Calculated properties

According to PBEsol, tetragonal AsNdSc (I4/mmm) has a net moment of 1.58 μB per atom.
According to r2SCAN, tetragonal CuO$_{2}$Sr has a net moment of 0.00 μB per atom.
At the HISS level, L12 Pt$_{3}$V (uniaxial [001] strain of +1.5%) (remark: doubtful) shows a net moment of 0.32 μB per atom. Measurements on unstrained Pt3V (Pm-3m) find a saturation moment per atom of 0.025 μB (4.2 K, high-field magnetization to 150 kOe).
According to r2SCAN, hexagonal Cu$_{2}$LaRh$_{3}$ (P6/mmm) has a net moment of 0.00 μB per atom.
According to r2SCAN, tetragonal Mn$_{3}$TiVZr (P4mm) has a net moment of 0.79 μB per atom.
According to r2SCAN, LaFe2P2 (I4/mmm) has a net moment of 0.00 μB per atom.
At the rev-vdW-DF2 level, MnP-type GePt (Pnma) shows a net moment of 0.00 μB per atom.
According to r2SCAN+U, triclinic Ca$_{2}$CrNb$_{2}$O$_{8}$ (P-1) has a net moment of 0.00 μB per atom.
According to r2SCAN, hexagonal CoPd$_{2}$Zr (P6$_{3}$/mcm) (remark: the magnetic order is undecided) has a net moment of 0.17 μB per atom.
According to r2SCAN, orthorhombic BaF$_{5}$Zn (Immm) has a net moment of 0.14 μB per atom.
At the r2SCAN level, Ruddlesden–Popper O$_{7}$Sr$_{3}$V$_{2}$ shows a net moment of 0.17 μB per atom.
According to r2SCAN+rVV10, CdMnSe2 (Pna21) has a net moment of 0.00 μB per atom.